Reported measurements

SiC (P63mc, 4H, transverse) | measured | electron mass 0.31 m_e